When Mg2CdZn2Te5 in R3m is calculated with r2SCAN meta-GGA, the volume is 31.9 Å^3/atom.
We ran DFT (PBEsol) on Hf₃WC₄ in No. 221 and found that its volume is 11.6 Å^3/atom.
We ran DFT (PBEsol) on Au₂As in No. 225 and found that its volume is 19.7 Å^3/atom.
We ran r2SCAN meta-GGA on PbMnWO₆ in No. 149 and found that its volume is 13.4 Å^3/atom.
When SrCaLa2Se4 in P2/m is calculated with r2SCAN+rVV10, the volume is 28.0 Å^3/atom.
Experimentally, Ba2Fe2OSe2F2 (I4/mmm) has a volume of 19.08 Å³/atom (293 K, diffraction). When Ba₂Fe₂OSe₂F₂ in No. 139 is calculated with DFT-LDA, the volume is 17.7 Å^3/atom.
When Pb₂MnO₃ in No. 71 is calculated with PET-OMat-S (machine-learned potential) (remark: not the ground state), the volume is 16.5 Å^3/atom.
When HgTiI₃ in No. 188 is calculated with r2SCAN+U+rVV10, the volume is 42.0 Å^3/atom.
We ran HSE06 hybrid DFT on MgLu₂TiO₆ in No. 148 and found that its volume is 11.5 Å^3/atom.
We ran r2SCAN meta-GGA on MgIr₂Si₂ in No. 139 and found that its volume is 15.7 Å^3/atom.
We ran r2SCAN+U+rVV10 on CrSnSeO₄ in No. 1 and found that its volume is 13.5 Å^3/atom.
We ran HSE06 hybrid DFT on Hf₄VRuN₄ in No. 8 and found that its volume is 12.4 Å^3/atom.